DFT (PBEsol) run on Y2Pt3Zn (R-3m) finished: atomic volume = 18 Å3/atom
DFT (r2SCAN) run on Nb3Ag4 (I4/mmm) finished: atomic volume = 18 Å3/atom
HISS run on Cu2HgSnS3Te (Cm) finished: atomic volume = 23 Å3/atom
DFT (r2SCAN) run on YNi5Al7 (Imm2) finished: atomic volume = 14 Å3/atom
hybrid DFT (HSE06) run on In5Al2P4As3 (R3m), under biaxial strain of +0.8% in the (0001) plane finished: atomic volume = 26 Å3/atom
r2SCAN+rVV10 run on RbBa2US5 (Immm) finished: atomic volume = 32 Å3/atom
r2SCAN+rVV10 run on TiTe1.485S0.515 (P-3m1), random alloy finished: atomic volume = 26 Å3/atom
TM run on Na2CeN2 (P-3m1) (remark: doubtful: the cell isn't fully relaxed) finished: atomic volume = 15 Å3/atom
PET-OMat-S (machine-learned potential) run on PdNi2 (P-3m1) finished: atomic volume = 12 Å3/atom
SCAN run on Mg2SnZnO4 (P2/m), at 8 GPa finished: atomic volume = 11 Å3/atom
DFT (r2SCAN) run on MgTaNbO6 (P-31c) finished: atomic volume = 12 Å3/atom
DFT (r2SCAN) run on SrAg2GeTe4 (I222) finished: atomic volume = 32 Å3/atom
DFT (r2SCAN) run on Cu14GaSi (Amm2) finished: atomic volume = 12 Å3/atom
rev-vdW-DF2 run on (SF3)(BF4) (P213) finished: atomic volume = 14 Å3/atom [measured: (SF3)(BF4) (Pnma): volume = 13.77 Å³/atom (diffraction)]
PET-OMat-S (machine-learned potential) run on GdIr2Ga2 (I4/mmm), uniaxially strained by -2% along [001] finished: atomic volume = 18 Å3/atom
SevenNet-0+D3(BJ) (machine-learned potential) run on SiSn (P-6m2) finished: atomic volume = 27 Å3/atom
DFT (r2SCAN) run on La2CrAl3 (P6_3/mmc) finished: atomic volume = 22 Å3/atom
DFT (r2SCAN) run on TiCuAl3 (I4mm) finished: atomic volume = 15 Å3/atom
DFT (r2SCAN) run on hexagonal zinc metatitanate, uniaxially strained by -1% along [0001] finished: atomic volume = 10 Å3/atom
DFT (r2SCAN) run on Sn5Se7 (P2_1/m) finished: atomic volume = 33 Å3/atom
r2SCAN+rVV10 run on AuZn2AlPo4 (I-42m) finished: atomic volume = 32 Å3/atom
DFT (r2SCAN) run on MgTixGe1−xO3 (x = 0.75) (R-3), configurationally random alloy finished: atomic volume = 10 Å3/atom
HISS run on Sc4Hf2TlIn (P4/mmm), 3/3 SL finished: atomic volume = 23 Å3/atom
BEEF-vdW run on Zr2CB (Pmma) finished: atomic volume = 14 Å3/atom
DFT (r2SCAN) run on AgCuIn2S4 (I-42m) finished: atomic volume = 23 Å3/atom
HISS run on Ba2TiMnO6 (Fm-3m) (remark: not the ground state) finished: atomic volume = 12 Å3/atom
DFT (r2SCAN) run on VCrCoPt (Pmmm) finished: atomic volume = 13 Å3/atom
DFT (r2SCAN) run on ThRhH4 (P2_1/m) finished: atomic volume = 10 Å3/atom
r2SCAN+rVV10 run on In2Ge2O6F (Fd-3m) finished: atomic volume = 11 Å3/atom
vdW-DF3-opt2 run on wolfram (Fd-3m), under biaxial strain of +1.5% in the (001) plane finished: atomic volume = 17 Å3/atom [measured: unstrained W (Im-3m): volume = 15.85 Å³/atom (298 K, diffraction)]
PET-OMat-S (machine-learned potential) run on orthorhombic tridymite (silicon(IV) oxide) (C222_1), under biaxial strain of -1% in the (001) plane finished: atomic volume = 15 Å3/atom [measured: unstrained SiO2 (C2221): volume = 15.08 Å³/atom (diffraction)]
DFT (r2SCAN) run on Li2TaNbO6 (R3) finished: atomic volume = 11 Å3/atom